{"formula": "NbSe2 (2H, P63/mmc, Z = 2)", "source": "measured", "unit cell volume [Å³]": 129.4}
{"formula": "NpPd3 (P63/mmc, Z = 4, polycrystal, 295 K, powder X-ray diffraction)", "source": "measured", "unit cell volume [Å³]": 274.7}
{"formula": "KH (rock salt, Fm-3m, 8 atoms per cell)", "source": "measured", "unit cell volume [Å³]": 186.2}
{"formula": "H6C3Br2O (C2/c, Z = 4, 110 K, diffraction)", "source": "measured", "unit cell volume [Å³]": 658}
{"formula": "MnCO3 (calcite type, R-3c, hexagonal axes, Z = 6)", "source": "measured", "unit cell volume [Å³]": 308.8}
{"formula": "PrNi4In (MgCu4Sn type, F-43m, 24 atoms per cell)", "source": "measured", "unit cell volume [Å³]": 363.5}
{"formula": "NiSe (γ, millerite type, R3m, 18 atoms per cell, hexagonal axes, X-ray powder diffraction)", "source": "measured", "unit cell volume [Å³]": 289.1}
{"formula": "Rb4Mo5H4Se2O23 (C2, Z = 4, 293 K, diffraction)", "source": "measured", "unit cell volume [Å³]": 2324}
{"formula": "CaCdGe (hexagonal P-62m, P-62m, 9 atoms per cell, powder XRD)", "source": "measured", "unit cell volume [Å³]": 207}
{"formula": "MnCr2O4 (spinel, Fd-3m, 56 atoms per cell)", "source": "measured", "unit cell volume [Å³]": 612}
{"formula": "C2H3O2N5 (P212121, 48 atoms per cell, 293 K, diffraction)", "source": "measured", "unit cell volume [Å³]": 471.4}
{"formula": "KBe2B3O7 (C2/c, Z = 4, 293 K, diffraction)", "source": "measured", "unit cell volume [Å³]": 558.8}
{"formula": "CeDyS3 (Pnma, Z = 4, diffraction)", "source": "measured", "unit cell volume [Å³]": 443}
{"formula": "BiFeO3 (rhombohedral R3c, R3c, hexagonal axes, 30 atoms per cell, powder, XRD Rietveld)", "source": "measured", "unit cell volume [Å³]": 374.1}
{"formula": "Ni (α, hcp, P63/mmc, 2 atoms per cell, 298 K)", "source": "measured", "unit cell volume [Å³]": 22.04}
{"formula": "Na4UO5 (I4/m, 20 atoms per cell, 300 K, powder X-ray diffraction)", "source": "measured", "unit cell volume [Å³]": 264.3}
{"formula": "TiGa3 (I4/mmm, Z = 2, diffraction)", "source": "measured", "unit cell volume [Å³]": 125.3}
{"formula": "K2PtCl6 (K2PtCl6 type, Fm-3m, 36 atoms per cell)", "source": "measured", "unit cell volume [Å³]": 929.7}
{"formula": "SnTe (β, cubic, Fm-3m, 8 atoms per cell)", "source": "measured", "unit cell volume [Å³]": 253.3}
{"formula": "BaCeSn2Se6 (Pmc21, 40 atoms per cell, 153 K, diffraction)", "source": "measured", "unit cell volume [Å³]": 1079}
{"formula": "Bi2GdO4I (P4/mmm, 8 atoms per cell, powder, diffraction)", "source": "measured", "unit cell volume [Å³]": 147.6}
{"formula": "NiTiO3 (R-3, hexagonal axes, 30 atoms per cell)", "source": "measured", "unit cell volume [Å³]": 302.2}
{"formula": "SrPd2 (Fd-3m, Z = 8, powder)", "source": "measured", "unit cell volume [Å³]": 479.3}